{"formula": "Sc2O3 (Ia-3, 80 atoms per cell, 296 K, diffraction)", "source": "measured", "volume of the conventional unit cell": "951.3 Å³, or 11.89 Å³ per atom"}
{"formula": "LaMn2Ge2 (ThCr2Si2-type tetragonal, I4/mmm, Z = 2, 300 K, powder XRD)", "source": "measured", "volume of the conventional unit cell": "193.3 Å³, or 19.33 Å³ per atom"}
{"formula": "AuSn (NiAs (B8) type, P63/mmc, 4 atoms per cell, powder, X-ray diffraction)", "source": "measured", "volume of the conventional unit cell": "89.39 Å³, or 22.35 Å³ per atom"}
{"formula": "BaZnBi2 (SrZnBi2 type, I4/mmm, Z = 4, single crystal, X-ray diffraction)", "source": "measured", "volume of the conventional unit cell": "516.2 Å³, or 32.26 Å³ per atom"}
{"formula": "Y3Fe5O12 (cubic garnet, Ia-3d, Z = 8, powder X-ray diffraction)", "source": "measured", "volume of the conventional unit cell": "1895 Å³, or 11.84 Å³ per atom"}
{"formula": "CeMg2 (Cu2Mg type (C15), Fd-3m, 24 atoms per cell, phase listed for 615-750 C)", "source": "measured", "volume of the conventional unit cell": "654 Å³, or 27.25 Å³ per atom"}
{"formula": "Na3Mg2P5O16 (P2/c, Z = 2, diffraction)", "source": "measured", "volume of the conventional unit cell": "659.2 Å³, or 12.68 Å³ per atom"}
{"formula": "CsC4SO3F9 (P21, Z = 2, 173 K, diffraction)", "source": "measured", "volume of the conventional unit cell": "528.7 Å³, or 14.69 Å³ per atom"}
{"formula": "Mn3O4 (hausmannite, I41/amd, Z = 4)", "source": "measured", "volume of the conventional unit cell": "312.2 Å³, or 11.15 Å³ per atom"}
{"formula": "Hf3Sb (Fe3P type, I-4, 32 atoms per cell, X-ray powder diffraction)", "source": "measured", "volume of the conventional unit cell": "705.8 Å³, or 22.05 Å³ per atom"}
{"formula": "RbGaS2 (C2/c, Z = 16, 293 K, diffraction)", "source": "measured", "volume of the conventional unit cell": "1665 Å³, or 26.01 Å³ per atom"}
{"formula": "Li (fcc, Fm-3m, 4 atoms per cell, 78 K, cold worked)", "source": "measured", "volume of the conventional unit cell": "85.18 Å³, or 21.30 Å³ per atom"}
{"formula": "LiCoO2 (O3 layered alpha-NaFeO2 type, R-3m, hexagonal axes, Z = 3, 295 K, hexagonal setting, powder neutron diffraction)", "source": "measured", "volume of the conventional unit cell": "96.66 Å³, or 8.05 Å³ per atom"}
{"formula": "TbCoO3 (Pnma, 20 atoms per cell, 0.25 K, neutron powder diffraction)", "source": "measured", "volume of the conventional unit cell": "207.6 Å³, or 10.38 Å³ per atom"}
{"formula": "NaS (P63/mmc, 8 atoms per cell, X-ray rotation and powder photographs)", "source": "measured", "volume of the conventional unit cell": "178.9 Å³, or 22.36 Å³ per atom"}
{"formula": "HfTe6Cl6 (Pbcm, 52 atoms per cell, diffraction)", "source": "measured", "volume of the conventional unit cell": "1576 Å³, or 30.30 Å³ per atom"}
{"formula": "Cs2LiTbCl6 (elpasolite (cubic K2NaAlF6 type), Fm-3m, Z = 4, powder X-ray diffraction)", "source": "measured", "volume of the conventional unit cell": "1159 Å³, or 28.97 Å³ per atom"}
{"formula": "C6H6O7 (P212121, 76 atoms per cell, 292 K, diffraction)", "source": "measured", "volume of the conventional unit cell": "732.7 Å³, or 9.64 Å³ per atom"}
{"formula": "K4CdCl6 (R-3c, hexagonal axes, Z = 6, diffraction)", "source": "measured", "volume of the conventional unit cell": "1824 Å³, or 27.64 Å³ per atom"}
{"formula": "CoPt3 (Cu3Au (L1_2) type, Pm-3m, 4 atoms per cell, ordered at 700 C)", "source": "measured", "volume of the conventional unit cell": "56.23 Å³, or 14.06 Å³ per atom"}
{"formula": "CuCr2Te4 (spinel, Fd-3m, 56 atoms per cell)", "source": "measured", "volume of the conventional unit cell": "1349 Å³, or 24.09 Å³ per atom"}
{"formula": "SnO2 (tetragonal, P42/mnm, Z = 2)", "source": "measured", "volume of the conventional unit cell": "71.47 Å³, or 11.91 Å³ per atom"}
{"formula": "GdFe3 (R-3m, hexagonal axes, 36 atoms per cell, diffraction)", "source": "measured", "volume of the conventional unit cell": "565.1 Å³, or 15.70 Å³ per atom"}
{"formula": "DyRhSn (Fe2P type, P-62m, 9 atoms per cell, X-ray diffraction)", "source": "measured", "volume of the conventional unit cell": "185.1 Å³, or 20.57 Å³ per atom"}
{"formula": "HfN (fcc, Fm-3m, 8 atoms per cell)", "source": "measured", "volume of the conventional unit cell": "92.22 Å³, or 11.53 Å³ per atom"}
{"formula": "LiEuH3 (Pm-3m, 5 atoms per cell, diffraction)", "source": "measured", "volume of the conventional unit cell": "54.33 Å³, or 10.87 Å³ per atom"}
{"formula": "NiCO3 (R-3c, hexagonal axes, Z = 6, diffraction)", "source": "measured", "volume of the conventional unit cell": "269.5 Å³, or 8.98 Å³ per atom"}
{"formula": "AgHg2NO5 (Pnma, Z = 4, diffraction)", "source": "measured", "volume of the conventional unit cell": "526.7 Å³, or 14.63 Å³ per atom"}
{"formula": "C9H11ClFNPd (P-1, 48 atoms per cell, 110 K, diffraction)", "source": "measured", "volume of the conventional unit cell": "487.9 Å³, or 10.17 Å³ per atom"}
{"formula": "ZrHg3S2Cl6 (P21/c, 24 atoms per cell, diffraction)", "source": "measured", "volume of the conventional unit cell": "627.9 Å³, or 26.16 Å³ per atom"}
{"formula": "BaZn2Ge2 (I4/mmm, 10 atoms per cell, X-ray diffraction)", "source": "measured", "volume of the conventional unit cell": "216.3 Å³, or 21.63 Å³ per atom"}
{"formula": "C10H10Cl2HgN6O2 (P-1, Z = 1, 298 K, diffraction)", "source": "measured", "volume of the conventional unit cell": "357.7 Å³, or 11.54 Å³ per atom"}